Experimentally, Cu3Au (Pm-3m) has a bulk modulus of 152 GPa.
Q: What does DFT (r2SCAN) give for auricupride (Cu₃Au)?
A: The B_0 is 161 GPa.

Task: estimate the DFT (r2SCAN) result for LiRhSn₄ intermetallic in I4/mcm.
Answer: B_0 72 GPa

Q: What does r²SCAN+rVV10 give for BiAs₂S₄ in P1?
A: The B_0 is 24 GPa.

Q: What does PET-MAD-S 1.6 (machine-learned potential) give for CsGaPH in P3m1?
A: The B_0 is 39 GPa.